spinel ZnGa2O4; HSE06 with independent particles; Abbe number on HSE06's bands 46.0; electronic permittivity by independent particles on HSE06's bands 3.42; absorption coefficient at 193 nm on HSE06's bands 15.41 per μm; vs experiment: electronic permittivity 3.78 (single crystal, infrared ellipsometry)
Cs2NaZrOF5 [I4mm]; r²SCAN; field gradient Vzz (O) -3.78 ×10²¹ V/m²; field gradient's asymmetry (O) 0.00; quadrupole coupling size (O) 2.34 MHz; highest NQR line (O) 0.702 MHz
Bi2O2(SeO4) [Ccce]; r2SCAN with HSE06 band edges; p type limit above valence band 1.80 eV; n type limit below conduction band 1.27 eV
Ba3O(CO4) [I4/mcm]; r²SCAN; gap slope with pressure 9.9 meV/GPa; calculated gap slope with log volume -0.89 eV; calculated least direct gap slope with log volume -0.89 eV; hydrostatic bulk modulus 89.3 GPa
HfZrO4 [P-1], interstitial H, in the growth that favours it most; r2SCAN with HSE06 band edges; formation energy with Fermi level at valence band top (charge +1) -1.85 eV; formation energy with Fermi level at valence band top (charge -1) 5.93 eV
BaPd(SO4)2 [C2/m], Ba vacancy; r2SCAN with HSE06 band edges (remark: further charges may be stable); transition level above valence band (-1/-2) 2.25 eV; transition level below conduction band (-1/-2) 1.08 eV
ordered Ta0.75Nb0.25 [Fm-3m]; r²SCAN; states at the Fermi level 1.27 per eV per atom
Rb2MnS2 (rubidium manganese sulfide) [Ibam]; r2SCAN+rVV10; quadrupole coupling size (Mn) 15.7 MHz; highest NQR line (Mn) 4.71 MHz; field gradient Vzz (S) -2.58 ×10²¹ V/m²; field gradient's asymmetry (S) 0.20; quadrupole coupling size (S) 4.33 MHz; highest NQR line (S) 2.18 MHz
TiGe2 (001) (Fddd)/Nb2O5 (100) (C2/c) Schottky contact; r2SCAN+rVV10 with HSE06 band edges (remark: this method failed a lab check: a barrier's change between two metals on one substrate); electron barrier 0.75 eV; hole barrier 3.36 eV
MnCu7 intermetallic [Fm-3m], (111) facet; RPBE; adsorption energy of H by RPBE -0.19 eV
Ti6CoCu intermetallic [I4/mmm]; HSE06; bulk modulus 141 GPa
ordered Ba0.2Ca0.8Zn [P4/mmm]; r²SCAN; unscreened plasma energy of free electrons 4.73 eV; least unscreened plasma energy over polarisations 3.50 eV; lowest plasmon 9.33 eV; plasmonic quality −ε1/ε2 at 633 nm 0.53; sunlight absorbed by an opaque piece 31 %; daylight through a 10 nm film 39 %
amorphous (Ta2O5)0.266(TiO2)0.342(ZrO2)0.266(HfO2)0.127; r2SCAN+rVV10 (remark: a learned potential made the glass); density 6.54 g/cm³
ScPdGa2 intermetallic [Cmcm], (010) facet, outermost layer Pd, subsurface 2 Ga; r²SCAN; surface energy 1.31 J/m²
AlB4N5 [I-4]; GGA-PBEsol (remark: without LO-TO splitting); highest zone-center phonon 1034 cm⁻¹
Y2CuGe (yttrium copper germanide) [Amm2]; r²SCAN; formation energy -0.66 eV per atom
Mn5ZnGa2 intermetallic [I4/mmm], (100) facet, 9.4 Å thick film; HSE06; calculated band gap 0.00 eV
Si (100) (Fd-3m)/CuRhO2 (01-12) (R-3m) junction; r2SCAN+rVV10; work of separation 2.48 J/m²; shortest distance across 1.71 Å; interface dipole 0.0405 eV
Co21NiPt2 [Immm], at 1.5 GPa; r²SCAN; magnetic moment 1.71 μB per atom
Ba3Mn2WO9 (barium manganese tungsten oxide) [P-3m1], (10-11) facet, outermost layer a half layer of BaO, subsurface MnO2; r²SCAN; outer atoms move out from slab middle (Ba) -0.01 Å; outer atoms move out from slab middle (O) 0.37 Å
CoFe3PdNi3 [Imm2]; PBEsol+DMFT; largest lasting moment of a d shell in the paramagnet 2.440 μB; largest instantaneous moment of a d shell 2.695 μB
Na2Cu2ZrS4 (sodium copper zirconium sulfide) [C2/m], temp. 300 K; r²SCAN; frequency below which heat is carried (50%) 50 cm-1; frequency below which heat is carried (90%) 155 cm-1
RbEuPO4 [Pnma]; r²SCAN; electrons per atom (filled shells, Rb 4p) 5.9; band centre from the valence band top (filled shells, Rb 4p) -12.87 eV; electrons per atom (filled shells, Eu 5d) 0.7; band centre from the valence band top (filled shells, Eu 5d) -6.88 eV; electrons per atom (filled shells, Eu 4f) 7.0; band centre from the valence band top (filled shells, Eu 4f) -0.09 eV
TiSn2O4 (titanium tin oxide) [P21/c], spin polarization neglected; r2SCAN+rVV10; volume 15.0 Å³ per atom